Calculated properties

Cu2TeSe (P-6m2)
functional: PBE
a: 4.053 angstrom
c: 5.368 angstrom
crystallographic density Dx: 7.257 g cm⁻³
average nearest-neighbour interatomic distance: 2.645 angstrom

cubic sodium molybdate
functional: r2SCAN
a: 9.067 angstrom
crystallographic density Dx: 3.670 g cm⁻³
average nearest-neighbour interatomic distance: 1.947 angstrom
shortest Mo–neighbor distance in the first coordination shell: 1.773 angstrom
distance from Mo to its farthest first-shell neighbor: 1.773 angstrom
measured: a = 9.108 Å (298 K), density 3.6 g/cm³ (cubic, H1_1 type)

IrAl3 (P6_3/mmc, no. 194)
functional: r2SCAN
a: 4.270 angstrom
c: 7.745 angstrom
crystallographic density Dx: 7.417 g cm⁻³
average nearest-neighbour interatomic distance: 2.510 angstrom
measured: c = 7.756 Å (Na3As type)

DyCeFe2Si2 (P4mm, no. 99), (001) plane strained biaxially by -0.5%
functional: PBEsol
a: 3.976 angstrom
c: 6.466 angstrom
crystallographic density Dx: 7.644 g cm⁻³
average nearest-neighbour interatomic distance: 2.484 angstrom
shortest Si–neighbor distance in the first coordination shell: 2.295 angstrom
distance from Si to its farthest first-shell neighbor: 2.311 angstrom

RuCoSi2 (P4/mmm)
functional: PBEsol
a: 2.875 angstrom
c: 5.525 angstrom
crystallographic density Dx: 7.860 g cm⁻³
average nearest-neighbour interatomic distance: 2.434 angstrom

CuIrAl (Pmmm, no. 47), point defect Ag_Cu, on 1 of 8 sublattice sites
functional: PBEsol
a: 2.787 angstrom
unit-cell parameter b: 4.103 angstrom
c: 4.274 angstrom
average nearest-neighbor distance at the 10-coordinate dopant site: 2.820 angstrom
relative variation of the volume per atom: 1.475 %

B2 cobalt aluminide (Pm-3m, no. 221)
functional: PBEsol
a: 2.823 angstrom
crystallographic density Dx: 6.344 g cm⁻³
average nearest-neighbour interatomic distance: 2.444 angstrom
measured: a = 2.863 Å (B2), density 6.07 g/cm³ (pycnometric)

LuIn3 (Pm-3m, no. 221)
functional: PBEsol
a: 4.523 angstrom
crystallographic density Dx: 9.324 g cm⁻³
average nearest-neighbour interatomic distance: 3.198 angstrom
measured: a = 4.553 Å (diffraction)